{"formula": "B3 Fe5", "sg": "I4/mcm", "xc": "DFT-r2SCAN", "elastic stiffness C11 [GPa]": 412, "elastic stiffness C12 [GPa]": 126, "elastic stiffness C13 [GPa]": 150, "elastic stiffness C33 [GPa]": 362, "elastic stiffness C44 [GPa]": 178, "elastic stiffness C66 [GPa]": 148}
{"formula": "C₁₀H₁₂N₈S₂Zn", "sg": "C2/c", "xc": "DFT-HSE06", "calculated bandgap [eV]": 5.2}
{"formula": "(110) C1 N3 Nb2 Ti2 surface", "sg": "P4/mmm", "case": "film thickness 4.3 Å", "xc": "SOGGA", "vacuum work function [eV]": 3.1}
{"formula": "O6 Pb1 S1 Sr1", "sg": "P312", "xc": "DFT-r2SCAN", "density [g cm⁻³]": 5.803, "average distance from each atom to its closest neighbor [Å]": 1.835, "a [Å]": 5.180, "length of lattice vector c [Å]": 5.207, "average nearest-neighbor distance at the 6-coordinate Pb site [Å]": 2.159}
{"formula": "Ca2VO3", "sg": "P-3m1", "xc": "r²SCAN+U", "density [g cm⁻³]": 4.03, "energy relative to competing phases [meV/atom]": 27}
{"formula": "FrAt", "sg": "Pm-3m", "case": "(110) surface, 16.5 Å film", "xc": "DFT-PBEsol", "surface ionization energy [eV]": 4.7}
{"formula": "In1 Ni1 Y1", "sg": "P6̄2m", "xc": "r²SCAN, harmonic", "maximum phonon frequency (r2SCAN) [1/cm]": 212, "r2SCAN frequency of the softest cell-doubling mode (imaginary shown as negative) [1/cm]": 53, "high-to-low edge ratio of the lowest-lying vibrational band gap at the r2SCAN level (1 if no gap opens)": 1.06, "r2SCAN rms vibrational amplitude of Ni per Cartesian direction at 0 K [Å]": 0.048, "r2SCAN Ni-projected mean phonon frequency ⟨ω⟩ [1/cm]": 136, "⟨F⟩_Ni (r²SCAN) [N/m]": 68}
{"formula": "Ce1 La2 Li3 S6", "sg": "C2/m", "xc": "DFT-r2SCAN", "mean atoms-in-molecules (AIM) basin volume for Li [Å^3]": 4.2, "mean atoms-in-molecules (AIM) basin volume for La [Å^3]": 20.8, "mean atoms-in-molecules (AIM) basin volume for Ce [Å^3]": 20.0, "mean atoms-in-molecules (AIM) basin volume for S [Å^3]": 33.7}
{"formula": "Bi7Nb3O18", "sg": "P1", "case": "interstitial H", "xc": "DFT-HSE06", "remark": "further charges may be stable", "E(1+/1-) - E_VBM [eV]": 2.89, "E_CBM - E(1+/1-) [eV]": 0.37}
{"formula": "Al1 Sb2 Zn1", "sg": "I4̄2d", "xc": "r²SCAN+rVV10", "barycentre of the filled part of the Sb 5p band referenced to the Fermi energy [eV]": -2.09}
{"formula": "TiNi₃ contact on InAs(001)", "xc": "r²SCAN with HSE06 band edges", "remark": "this method failed its lab check", "n-type barrier height [eV]": -0.33, "p-type barrier height [eV]": 0.58}
{"formula": "Al4 Gd1 In2 Y1", "sg": "P4/mmm", "case": "m/n superlattice, m = 1, n = 1", "xc": "PET-OMat-S (machine-learned potential)", "formation energy [eV atom⁻¹]": -0.4}
{"formula": "Ag1 Rb2 S4 V1", "sg": "Fddd", "xc": "DFT-HSE06", "calculated min. direct gap [eV]": 2.48, "calculated band gap including spin-orbit coupling [eV]": 2.35}
{"formula": "C2/c YNbO4(22-1) on I4/mmm Cs2HgO2(101)", "xc": "r²SCAN+rVV10 with HSE06 band edges", "valence-band offset (YNbO₄ minus Cs₂HgO₂) [eV]": -1.60, "conduction-band offset (YNbO₄ minus Cs₂HgO₂) [eV]": 0.179}
{"formula": "K₂MgMo₂O₈·2H₂O", "sg": "P1̄", "xc": "DFT-r2SCAN", "static ε_r": 6}
{"formula": "Ba2 Nd1 O6 Ru1", "sg": "Fm3̄m", "xc": "DFT-r2SCAN", "formation energy [eV atom⁻¹]": -2.6}
{"formula": "VAu5", "sg": "Cmmm", "xc": "DFT-r2SCAN", "elastic stiffness C44 [GPa]": 61.2, "elastic stiffness C55 [GPa]": 41.4, "elastic stiffness C66 [GPa]": 35.6}
{"formula": "SrPdAs2", "sg": "Cmcm", "xc": "DFT-r2SCAN", "electron occupation of the 4d subshell per palladium atom": 9.2, "barycentre of the filled part of the Pd 4d band referenced to the Fermi energy [eV]": -3.62, "electron occupation of the 4s subshell per arsenic atom": 1.8, "barycentre of the filled part of the As 4s band referenced to the Fermi energy [eV]": -11.04, "electron occupation of the 4p subshell per arsenic atom": 3.8, "barycentre of the filled part of the As 4p band referenced to the Fermi energy [eV]": -3.29}
{"formula": "Ni2Be3Si", "sg": "R-3m", "case": "pH: 7", "xc": "a Pourbaix diagram (r²SCAN, with tabulated energies of ions and oxides)", "Pourbaix decomposition energy at pH 7 and 1.23 V [eV atom⁻¹]": 4.99, "fraction of non-O, non-H atoms dissolved or released as gas at pH 7 and 1.23 V [%]": 33, "volume ratio of oxygen-containing solid products to the parent phase at pH 7 and 1.23 V": 1.6}
{"formula": "ordered Hg₀.₄Zn₀.₆Te", "sg": "I4̄m2", "case": "biaxial ε_∥ = -1.5%, (001) plane", "xc": "rev-vdW-DF2", "volume [A^3/atom]": 31}
{"formula": "Ni3 Si1 Y4", "sg": "Pmm2", "xc": "DFT-r2SCAN", "remark": "metallic, and in good metals electrons carry most of the heat", "bulk-to-shear modulus ratio": 3.19, "longitudinal elastic wave velocity (v_l) [km/s]": 4.51, "shear sound velocity [km/s]": 2.12, "average sound velocity [km/s]": 2.38, "characteristic Debye temperature Θ [K]": 258, "κ_ph,min [W/(m·K)]": 0.64}
{"formula": "TaON(111) with an YCuS₂(100) overlayer", "xc": "r²SCAN+rVV10 with HSE06 band edges", "valence-band offset (YCuS₂ minus TaON) [eV]": 1.61, "conduction-band offset (YCuS₂ minus TaON) [eV]": 1.18}
{"formula": "Ca2 Cu1 P1", "sg": "P2₁/m", "xc": "DFT-r2SCAN", "volume [A^3/atom]": 22}
{"formula": "Cr1 Ir1 Ni2", "sg": "Pmm2", "xc": "r²SCAN + spin-orbit coupling", "MAE per unit volume [MJ/m³]": 6.67, "magnetic anisotropy ΔE [meV per magnetic atom]": 2.0}